DFT results

SOGGA predicts that trigonal Nb4W2Mo3 (No. 164) has a volume of 16 Å³ per atom.
mBEEF gives orthorhombic aluminum monoselenide (No. 58) a volume of 27 Å³ per atom.
r2SCAN gives rhombohedral Mg2MnTi3O8 (No. 166) a volume of 11 Å³ per atom.
r2SCAN gives a configurationally random alloy of (LaxGd1−x)2O3 (x = 0.25) (No. 206) a volume of 16 Å³ per atom.
r²SCAN+rVV10 predicts that orthorhombic CoFe (No. 62) has a volume of 11 Å³ per atom. Experimentally, CoFe (Pm-3m) has a volume of 11.66 Å³/atom (diffraction).
r2SCAN gives PbZn5Se2Te4 (P3m1) a volume of 29 Å³ per atom.
PBEsol gives triclinic AuInTe2 (No. 1) (under biaxial strain of +0.8% in the (001) plane) a volume of 30 Å³ per atom.
r2SCAN predicts that Zr2Cu2In (Cmmm) has a volume of 18 Å³ per atom.
r2SCAN gives tetragonal La6CoNiSn2 (No. 139) a volume of 30 Å³ per atom.
r²SCAN+rVV10 gives Na6Bi2O (C2/c) a volume of 25 Å³ per atom.
r2SCAN gives tetragonal SrYNO (No. 123) a volume of 16 Å³ per atom.
PET-MAD-S 1.6 (machine-learned potential) predicts that monoclinic Tl2ZrBr6 (No. 12) has a volume of 33 Å³ per atom.
r2SCAN gives triclinic NaPbLaSn(P2S6)2 (No. 1) a volume of 23 Å³ per atom.
r2SCAN gives trigonal ScInGa2S6 (No. 144) a volume of 24 Å³ per atom.
r2SCAN gives a configurationally random alloy of ScxZr1−xAu3 (x = 0.25) (No. 59) a volume of 18 Å³ per atom.
r²SCAN+rVV10 predicts that orthorhombic ScInSe3 (No. 36) has a volume of 26 Å³ per atom.
LDA predicts that Mg3Y3PtCu2 (P-62m) (at 4 GPa) has a volume of 19 Å³ per atom.
r²SCAN+rVV10 predicts that Fr2PdH4 (P42/mnm) has a volume of 25 Å³ per atom.
r2SCAN gives hexagonal Mn4GeC2As (No. 187) a volume of 11 Å³ per atom.
r2SCAN gives monoclinic FeAsP (No. 14) a volume of 14 Å³ per atom.
SevenNet-0 (machine-learned potential) gives orthorhombic iron orthoniobate (No. 30) (remark: not the ground state) a volume of 11 Å³ per atom. When FeNbO4 (P2/c) is measured, the volume is 10.82 Å³/atom (diffraction).
r²SCAN+U predicts that a random alloy of Zn0.25Mn0.75V2O4 (I41/a) has a volume of 11 Å³ per atom.
HSE06 gives hexagonal MgZnGe (No. 194) a volume of 19 Å³ per atom.
PBEsol gives tetragonal Ta2Te (No. 129) a volume of 21 Å³ per atom.